Computed values

Compound  Symmetry  measured  Functional  Bulk elastic modulus [GPa]
Sc5SiSe4  I4/m, no. 87  -  DFT (r2SCAN)  84
CsCuSe  Cmcm  -  DFT (r2SCAN)  16
beta-GaS  P63/mmc  bulk modulus = 37 GPa  r²SCAN+rVV10  36
BaZr2F10  C2/c  -  DFT (r2SCAN)  39
Ti4O  Pmmm  -  DFT (r2SCAN)  145
Sr3CaLi2  P4/mmm  -  SevenNet-0 (machine-learned potential)  11
BaPtAs2  P2/m, no. 10  -  r²SCAN+rVV10  66
Ba2PdAg2  C2/m, no. 12  -  DFT (r2SCAN)  33
Pd4Ge  Cmmm  -  DFT (r2SCAN)  163
Al5B2P2As5  R3m, no. 160  -  PET-MAD-S 1.6 (machine-learned potential)  82
Zr2NiZn6  P-3m1, no. 164  -  DFT (r2SCAN)  119
La3CS2  Fddd, no. 70  -  DFT (r2SCAN)  87
VO2  Pbca, no. 61  VO2 (monoclinic M1, P21/c): bulk modulus = 194 GPa (single crystal, 300 K, single-crystal XRD equation of state)  r²SCAN+U  215
CrVAsO6  P42nm, no. 102  -  r²SCAN+U  249
Mg6ZnInGa  P-62c, no. 190  -  SevenNet-0 (machine-learned potential)  40
RbCs2NbO4  I-42m, no. 121  -  DFT-PBEsol  29